Computed values

Calculations on C14 HfAl2 in P63/mmc, #194 with BLYP yield a cell volume per atom of 18 Å³/atom.
Calculations on Cs2Na2SeTe in P4mm with LDA yield a cell volume per atom of 34 Å³/atom.
With r²SCAN, we obtain for YIn2S3 in P-3m1, #164 a cell volume per atom of 25 Å³/atom.
With HSE06, we obtain for CsRbAg6S4 in C2/m a cell volume per atom of 33 Å³/atom.
With r²SCAN, we obtain for MnCoRhSi in F-43m, #216 a cell volume per atom of 12 Å³/atom.
With AM05, we obtain for BaCa2Sn in Cmcm, #63 (biaxial ε∥ = +1.6%, (001) plane) a cell volume per atom of 39 Å³/atom.
When CsCu5Se3 (Pmma) is measured, the volume is 20.49 Å³/atom (300 K, diffraction). Calculations on CsCu5Se3 in Pmma, #51 with r²SCAN yield a cell volume per atom of 21 Å³/atom.
Calculations on K4Nd3TbSe8 in R-3m, #166 with r2SCAN+rVV10 yield a cell volume per atom of 30 Å³/atom.
Calculations on Ti2VBi in P4/mmm, #123 with HSE12s yield a cell volume per atom of 17 Å³/atom.
Calculations on Mg2Pb3S3Se2 in R-3m, #166 (biaxial ε∥ = -2%, (10-10) plane) with LDA yield a cell volume per atom of 22 Å³/atom.
Calculations on ZnSc2S4 thiospinel with BLYP yield a cell volume per atom of 22 Å³/atom.
In experiments on KAuTe (P63/mmc), the volume is 30.36 Å³/atom (diffraction). With r2SCAN+rVV10, we obtain for KAuTe in P63/mmc, #194 a cell volume per atom of 30 Å³/atom.
Calculations on fcc Ar in Fm-3m with r2SCAN+D3(BJ) yield a cell volume per atom of 37 Å³/atom.
With MS1, we obtain for TiNbSi2As2 in P4mm, #99 a cell volume per atom of 16 Å³/atom.
Calculations on Cs2Rb3OsO6 in C2/m with r²SCAN yield a cell volume per atom of 21 Å³/atom.
With r²SCAN, we obtain for YHf2N3 in P-3m1, #164 a cell volume per atom of 12 Å³/atom.
When V2B3 (Cmcm) is measured, the volume is 8.41 Å³/atom (diffraction). Calculations on V2B3 in Cmcm with PET-OMat-S (machine-learned potential) yield a cell volume per atom of 8 Å³/atom.
Calculations on Ca3IrO6 in Fm-3m, #225 with r2SCAN-L yield a cell volume per atom of 14 Å³/atom.
With SevenNet-l3i5 (machine-learned potential), we obtain for HfZr2PbO8 in I-42m, #121 (under 10 GPa) a cell volume per atom of 11 Å³/atom.
Calculations on MgNbO3 in R-3, #148 with r²SCAN yield a cell volume per atom of 11 Å³/atom.
Calculations on Lu3HfPd4 in Cm, #8 with r²SCAN yield a cell volume per atom of 20 Å³/atom.
Calculations on Cs2Ag2PaSe4 in C2/m with r2SCAN+rVV10 yield a cell volume per atom of 30 Å³/atom.
With PBEsol, we obtain for Sc2BiSb in P3m1, #156 (P3m1-type order, 12% pairs of dissimilar atoms) a cell volume per atom of 26 Å³/atom.
With r²SCAN, we obtain for Mg2CdNd in Fm-3m a cell volume per atom of 25 Å³/atom.